BaCuZn3 (Cmcm) by DFT (r2SCAN) => mean atoms-in-molecules (AIM) charge on Ba 1.05 e, mean atoms-in-molecules (AIM) charge on Cu -0.34 e, mean atoms-in-molecules (AIM) charge on Zn -0.24 e
cubic calcium fluoride, (F(i) + F(i)) complex by hybrid DFT (HSE06) (remark: shallow levels aren't counted) => highest stable charge state 1 e, min. stable charge state -2 e
SSn6Te5 (P-3m1), at 2 GPa by SG4 (remark: without LO-TO splitting) => ω_max(Γ) 194 cm^-1
BiS8Ti4 (F-43m) by hybrid DFT (HSE06) => maximum absolute site-projected moment within Ti spheres 0.64 μ_B
FrO8P2U (P-3m1) by r2SCAN+U shifted to the HSE06 gap => refractive index extrapolated to infinite wavelength 1.67, high-frequency dielectric constant 2.78, refractive index at 589 nm 1.70, static electronic birefringence 0.016, birefringence Δn at 589 nm 0.015, Abbe number 26
CoCu4Pt5 (P4/mmm) by DFT (r2SCAN) => zz component of the Co electric-field-gradient tensor in its principal axis system -7.03 ×10²¹ V/m², electric field gradient asymmetry η at the cobalt nucleus 0.00, Co quadrupolar coupling constant CQ (absolute value) 71.4 MHz, highest ν_NQR(Co) 15.3 MHz
Al3YZn2 (C2/m) by DFT (r2SCAN) => reflectance trough wavelength 630 nm, minimum reflectance of the dip 65 %
Cr2CuIO6 (R3) by DFT-PBEsol => highest spin magnetic moment among all atomic sites 2.426 μ_B
Sc5Zn4Al (P4/mmm) by DFT (r2SCAN) => heat of formation -0.42 eV per atom
Al2Ir2NiPt (P4mm), at the lattice parameters of Co2PtNiAl2 by PET-OMat-S (machine-learned potential) => lowest optical phonon frequency at Γ (imaginary shown as negative) 99.47 cm^-1
Ca2GaScSe5 (Cmc21) by DFT (r2SCAN) => average electron effective mass 0.57 m_e
AuIn2 (Fm-3m) by DFT (r2SCAN) => DOS at EF 0.33 per eV per atom
gallium arsenide, (Mg(Ga) + C(As)) complex by hybrid DFT (HSE06) => binding energy Eb (> 0 is attractive) for (C(As)-Mg(Ga))⁻² from C(As)⁻¹ + Mg(Ga)⁻¹ -0.14 eV
Ag2Au3Mg (Cmmm) by DFT (r2SCAN) => ε′(633 nm) -16, absorptive part ε2 of the complex permittivity for 633 nm light 7.3
Si2(CN2)N2 (Aea2), interstitial Ta by hybrid DFT (HSE06) => (+1/0) level relative to the valence band maximum 2.57 eV, (+1/0) level's depth below the conduction band minimum 3.22 eV, (0/-1) level relative to the valence band maximum 2.78 eV, (0/-1) level's depth below the conduction band minimum 3.01 eV, (-1/-3) level relative to the valence band maximum 5.49 eV, (-1/-3) level's depth below the conduction band minimum 0.30 eV
orthorhombic magnesium silicon nitride (Pna21), Se(N) defect (site 2 of 2), 12.5% Se-doped by HISS => calculated largest spacing between adjacent energy levels near the Fermi level 2.217 eV, calculated HOMO-LUMO gap 1.799 eV, total spin magnetic moment of the cell 1 μ_B, highest spin magnetic moment among all atomic sites 0.082 μ_B; vs measured: undoped MgSiN2 (wurtzite-type superstructure, orthorhombic, Pna21): band gap 5.6 eV (powder, X-ray absorption and emission spectroscopy)